formula, theory, V/N [Å^3/atom], measured
cubic Laves phase Co₂Nb, rev-vdW-DF2, 12.5, volume 12.95 Å³/atom (diffraction)